Computed values

## La0.25Y0.75PtAl (space group Pnma), random alloy
DFT (r2SCAN) results
volume: 20 Å³ per atom

## AlBN2 (space group #8), (100) in-plane biaxial strain of +0.5%
DFT (LDA) results
volume: 9 Å³ per atom

## LaFeIrSi2 (space group #119)
TM results
volume: 17 Å³ per atom

## FeRh5Al4 (space group #123)
DFT (r2SCAN) results
volume: 13 Å³ per atom

## BaZn(CN2)2 (space group #61)
DFT (r2SCAN) results
volume: 15 Å³ per atom
lab value: volume = 15.29 Å³/atom (293 K, diffraction)

## MgAg8Ga2 (space group #12)
DFT (r2SCAN) results
volume: 17 Å³ per atom

## HgTe (space group #154), (11-20) in-plane biaxial strain of +1%
DFT (r2SCAN) results
volume: 33 Å³ per atom
lab value: unstrained HgTe (F-43m): volume = 33.50 Å³/atom (diffraction)

## Rh2CdHg3 (space group Cmmm)
DFT (r2SCAN) results
volume: 18 Å³ per atom

## Ta0.5Cr0.5Si2 (space group P6222), random alloy
DFT (r2SCAN) results
volume: 13 Å³ per atom

## SrLaAsS (space group R3m)
DFT (PBEsol) results
volume: 28 Å³ per atom

## NiCuAg (space group #74), at p = 4.5 GPa
EAM (force field) results
volume: 13 Å³ per atom

## U4Ir4TlIn (space group #83), (001) in-plane biaxial strain of +2.25%
CHGNet 0.3.0 (machine-learned potential) results
volume: 21 Å³ per atom

## ilmenite-type MgGeO3 (space group R-3)
DFT (r2SCAN) results
volume: 10 Å³ per atom
lab value: volume = 9.67 Å³/atom (diffraction)

## Mg3Nb2O8 (space group C2/m)
DFT (r2SCAN) results
volume: 12 Å³ per atom

## Y4NiRh (space group C2/c)
DFT (r2SCAN) results
volume: 25 Å³ per atom

## CoIn2 (space group #2)
DFT (r2SCAN) results
volume: 19 Å³ per atom
lab value: CoIn2 (Fddd): volume = 18.46 Å³/atom (diffraction)